r²SCAN predicts that cubic MnWNb2 in Fm-3m has an Im ε_inter at ħω = 0.5 eV of 83, an Im ε_inter at ħω = 0.75 eV of 66, an Im ε_inter at ħω = 1 eV of 56, an Im ε_inter at ħω = 1.25 eV of 59, an Im ε_inter at ħω = 1.5 eV of 47 and an Im ε_inter at ħω = 2 eV of 32.
r²SCAN gives Cu2HgSnSeTe3 in Cm a DOS near EF (about ±0.2 eV) of 0.061 states/eV per atom.
r²SCAN+rVV10 gives monoclinic URbS4 in C2/c an electron effective mass of 13.00 m₀.
r²SCAN predicts that MnNiPtZn in I-4m2 has a Mn 3d projected DOS at the Fermi level (states/eV per Mn atom) of 0.13, a Ni 3d projected DOS at the Fermi level (states/eV per Ni atom) of 0.17, a Pt 5d projected DOS at the Fermi level (states/eV per Pt atom) of 0.077 and a Zn 3d projected DOS at the Fermi level (states/eV per Zn atom) of 0.005.
r²SCAN with HSE06's shift predicts that amorphous As28Ge26Se28Te18 (remark: a learned potential made the glass; this method failed a lab check: Tauc gap, between like materials) has a theoretical Tauc band gap of 0.925 eV.
r²SCAN+U gives monoclinic Cr3O5 in C2/c a Cr 3d PDOS per atom integrated over occupied states of 4.0, an occupied Cr 3d band center relative to the Fermi level of -3.19 eV, an O 2p PDOS per atom integrated over occupied states of 4.9 and an occupied O 2p band center relative to the Fermi level of -4.32 eV.
r²SCAN gives ScRuAl in Pnma a Sc 3d projected DOS at the Fermi level (states/eV per Sc atom) of 0.50, a Ru 4d projected DOS at the Fermi level (states/eV per Ru atom) of 0.56 and an Al 3p projected DOS at the Fermi level (states/eV per Al atom) of 0.44.
r²SCAN gives monoclinic Ag2Cu4La3 in C2/m an Im ε_inter at ħω = 3 eV of 8.2 and an Im ε_inter at ħω = 5 eV of 4.8.
r²SCAN predicts that BiCrS2 in R-3m has an Im ε_inter at ħω = 0.5 eV of 0.03, an Im ε_inter at ħω = 0.75 eV of 0.00, an Im ε_inter at ħω = 1 eV of 1.1, an Im ε_inter at ħω = 1.25 eV of 4.7, an Im ε_inter at ħω = 1.5 eV of 5.8 and an Im ε_inter at ħω = 2 eV of 11.
r²SCAN gives Li-natrolite (Li2Al2Si3O10·2H2O) a clamped-ion dielectric permittivity ε(∞) of 2.26, an ionic dielectric constant of 3.82, a refractive index n of 1.50, an optical birefringence of 0.010, a normal-incidence reflectivity from ε∞ of 0.040 and an electronic polarizability of 18.6 Å³ per formula unit.
PBEsol + SOC gives hexagonal Ni2SbTe2 in P63/mmc an electron-phonon coupling parameter λep of 0.27, a proportion of the total e-ph coupling strength λ carried by the three lowest-lying branches of 21 %, a superconducting Tc of 0.00 K, a Tc (anisotropic) of 0.00 K, a Sommerfeld constant γ including the electron-phonon factor (1 + λ) of 6.6 mJ/(K² mol of formula units) and a density of states at the Fermi level for both spins of 0.44 per eV per atom.
r²SCAN+rVV10 predicts that rhombohedral In4BiAgSe8 in R3m has a K/G of 4.44, a longitudinal sound velocity of 3.54 km s⁻¹, a transverse acoustic velocity of 1.47 km s⁻¹, a mean acoustic wave velocity of 1.67 km s⁻¹, a Debye characteristic temperature of 165 K and a κ_min of 0.40 W/(m·K).
HSE predicts that monoclinic AgLaP4O12 in P21/c has a clamped-ion dielectric permittivity ε(∞) of 2.67, a refractive index n of 1.63, an optical birefringence of 0.018, a normal-incidence reflectivity from ε∞ of 0.058 and an electronic polarizability of 20.8 Å³ per formula unit.
GGA-PBEsol gives tetragonal La2MgSiO6 in I4/m (+2.4% (001) biaxial strain) a softest optical mode frequency at q = 0 (negative if unstable) of -88.05 cm⁻¹, an average electronic part of the relative permittivity of 4.744, an orientationally averaged refractive index in the long-wavelength limit of 2.178 and a linear birefringence (e-ray index minus o-ray index) of 0.027.
r²SCAN gives rhombohedral ZrPb4Sb3O13 in R3m a Sb 5s PDOS per atom integrated over occupied states of 0.7, an occupied Sb 5s band center relative to the Fermi level of -11.27 eV, a Sb 5p PDOS per atom integrated over occupied states of 1.1, an occupied Sb 5p band center relative to the Fermi level of -8.05 eV, an O 2p PDOS per atom integrated over occupied states of 4.9 and an occupied O 2p band center relative to the Fermi level of -5.65 eV.
r²SCAN predicts that tetragonal IrFe3La2Ge4 in P-4m2 has an EFG tensor eigenvalue Vzz for La of -5.95 ×10²¹ V/m², an asymmetry parameter of the electric field gradient at La of 0.34, a magnitude of the La quadrupole coupling constant of 29.7 MHz and a maximum lanthanum nuclear quadrupole resonance (NQR) frequency of 6.28 MHz.
Experiment gives KZn4P3O12 (Pccn) a volume of 13.64 Å³/atom (diffraction). r²SCAN predicts that orthorhombic KZn4P3O12 in Pccn has a V/N of 13.6 Å3/atom.
r²SCAN + SOC gives monoclinic Al3Co7 in C2/m a spin contribution to the magnetization of 1.08 T.
r²SCAN gives tetragonal AgCaSr2Ba in P4/mmm a m(Ba) of 0.10 μ_B.
r²SCAN predicts that CeTc4P2 in Cmmm has an average Bader volume of Ce of 18.8 Å3, an average Bader volume of Tc of 14.8 Å3 and an average Bader volume of P of 16.5 Å3.
r²SCAN gives tetragonal Ir2RhScB in P4/mmm a theoretical SOC-corrected band gap of 0.00 eV.
r²SCAN gives monoclinic Zn4Cd2SSe5 in Cm a harmonic mean of the directional hole effective masses of 0.325 m₀.
r²SCAN predicts that tetragonal Sn3InIr4Sr2 in P-4m2 has a width of the photon-energy range with hyperbolic dispersion of 0.00 eV and an average interband ε₂ between 800 and 2500 nm of 39.
r²SCAN gives tetragonal Ga2Y3 in P4/mbm a formation energy from the elements of -0.62 eV/atom.